Calculated properties

Calculations on layered lithium niobite with r²SCANh yield a calculated least direct gap of 2.40 eV, a density of 5.80 g/cm³ and an energy above competing phases of -122 meV/atom.
Calculations on tetragonal MgScNO [P4/mmm, No. 123] (at a pressure of 7.5 GPa) with DFT (PBEsol) yield a volume of 10 Å³ per atom.
Calculations on trigonal Ba2TeH2 [P-3m1, No. 164] (at a pressure of 8 GPa) with vdW-DF3-opt2 yield a volume of 24 Å³ per atom.
Calculations on fluorite-type lutetium dihydride [Fm-3m, No. 225] with PBE+D3 yield a lattice constant a of 4.964 Å. In the lab, LuH2 (Fm-3m) shows a = 5.033 Å (diffraction).
With r²SCAN with HSE06 band edges, we obtain for the point defect Mg_Ga in orthorhombic ordered In0.5Ga0.5N [Pmc21, No. 26] (in equilibrium with the competing phases the host would decompose into) a formation energy with Fermi level at valence band top (charge 0) of 1.70 eV and a formation energy with Fermi level at valence band top (charge -1) of 1.75 eV.
With r2SCAN meta-GGA, we obtain for triclinic ordered Cs0.5Li0.5NH2SO3 [P-1, No. 2] an elastic constant (C11) of 47.8 GPa, an elastic constant (C12) of 16.8 GPa, an elastic constant (C13) of 15.9 GPa, an elastic constant (C22) of 36.1 GPa, an elastic constant (C23) of 10.7 GPa and an elastic constant (C33) of 26.3 GPa.
Calculations on triclinic GaB4As3PSb [P1, No. 1] (+2% biaxial strain parallel to (100)) with r2SCAN meta-GGA yield a lattice constant a of 5.014 Å, a lattice constant b of 6.226 Å, a lattice constant c of 6.239 Å, a density of 5.042 g/cm³, a mean distance to the nearest neighbour of 2.110 Å and a shortest distance from Sb to its first shell of neighbours of 2.295 Å.
Calculations on tetragonal NdMnSi [P4/nmm, No. 129] with r2SCAN meta-GGA (remark: metallic, and in good metals electrons carry most of the heat) yield a bulk over shear modulus of 1.41, a longitudinal sound speed of 4.94 km/s, a transverse sound speed of 2.98 km/s, a mean sound speed of 3.29 km/s, a Debye temperature of 355 K and a minimum lattice thermal conductivity of 0.80 W/(m K).